La3CuSnSe7 (P63), (10-10) surface | r2SCAN | E<sub>surf</sub> 0.53 J m-2
GaTb<sub>3</sub>O<sub>6</sub> (Cmc2<sub>1</sub>), 300 K | r2SCAN | phonon frequency below which 50% of the heat is carried for a grain size of 100 nm 65 cm^-1 | phonon frequency below which 90% of the heat is carried for a grain size of 100 nm 187 cm^-1
NbScSr<sub>2</sub>O<sub>6</sub> (Fm-3m) | HSE06 | formation energy -3.23 eV per atom
CuRh<sub>3</sub>Y<sub>2</sub> (R-3m) | r2SCAN | real dielectric function ε<sub>1</sub>(633 nm) -2.1 | ε<sub>2</sub> at 633 nm 21
Ga<sub>4</sub>Pt<sub>4</sub>Mg<sub>3</sub> (Immm) | r2SCAN | principal component of the electric field gradient at the gallium site -8.99 ×10²¹ V/m² | η of the EFG at Ga 0.38 | magnitude of C<sub>Q</sub>(Ga) 37.2 MHz | frequency of the uppermost Ga NQR line 19.0 MHz
(100)-oriented Ni<sub>3</sub>Co<sub>2</sub>Th surface (Cmmm) | r2SCAN | work function φ 3.77 eV
AlScLa<sub>2</sub>O<sub>6</sub> (P2<sub>1</sub>/c), aluminum on the scandium site (AlSc) | r2SCAN with HSE06 band edges | (2+/+) CTL below the CBM 5.54 eV | (+/0) CTL above the VBM 0.50 eV | (+/0) CTL below the CBM 5.41 eV
ZnLi<sub>3</sub> (I4/mmm) | PBEsol | wavenumber of the lowest-lying optical phonon at the Brillouin zone centre (negative if imaginary) 171.4 cm^-1
D023 ZrAl3 (I4/mmm) | r2SCAN | formation energy -0.53 eV per atom; vs lab value: formation enthalpy = -206 kJ/mol (at 298 K, by solution calorimetry)
La3Ni2Ga7 (R-3m) | r2SCAN | imaginary dielectric function ε<sub>2</sub> (interband only) at 0.5 eV 60 | imaginary dielectric function ε<sub>2</sub> (interband only) at 0.75 eV 37 | imaginary dielectric function ε<sub>2</sub> (interband only) at 1 eV 31 | imaginary dielectric function ε<sub>2</sub> (interband only) at 1.25 eV 31 | imaginary dielectric function ε<sub>2</sub> (interband only) at 1.5 eV 31 | imaginary dielectric function ε<sub>2</sub> (interband only) at 2 eV 27
(101)-oriented AgCa<sub>2</sub> surface (I4/mcm), thickness t = 12.2 Å | HSE06 (remark: doubtful: it includes the strain energy of another functional's geometry) | E<sub>surf</sub> 0.55 J m-2
Al<sub>2</sub>Co<sub>3</sub>Cd (P4/mmm) | PET-OMat-S (machine-learned potential) | average volume per atom 12.8 Å³/atom
ZnMn2O4 (I41/amd) | r2SCAN+U | electron effective mass in the ab plane 0.95 mₑ | electron effective mass m<sub>e</sub>* along the c direction 3.2 mₑ
FeLaSi (Pnma) | r2SCAN | principal component of the electric field gradient at the lanthanum site 12.5 ×10²¹ V/m² | η of the EFG at La 0.84 | magnitude of C<sub>Q</sub>(La) 62.2 MHz | frequency of the uppermost La NQR line 12.3 MHz | principal component of the electric field gradient at the iron site 3.29 ×10²¹ V/m² | η of the EFG at Fe 0.46
Ba2CaCeGd2Cu2Ti2O14 (P4mm) | r2SCAN+U | occupation n_5p per Ba atom 5.9 | mean energy of the filled barium 5p states measured from the valence band edge -11.51 eV | occupation n_5d per Ce atom 1.4 | mean energy of the filled cerium 5d states measured from the valence band edge -3.81 eV | occupation n_4f per Ce atom 0.9 | mean energy of the filled cerium 4f states measured from the valence band edge -2.27 eV
C<sub>2</sub>H<sub>10</sub>N<sub>2</sub>O<sub>6</sub>P<sub>2</sub>Zn<sub>2</sub> (P2<sub>1</sub>/c), sulfur substituting for oxygen (SO), Wyck. 4e, frac. coords [0.01, 0.67, 0.5] | r2SCAN+rVV10 with HSE06 band edges | number of unpaired electrons in the +1 charge state 1 | number of unpaired electrons in the 0 charge state 0.00 | number of unpaired electrons in the -2 charge state 0.00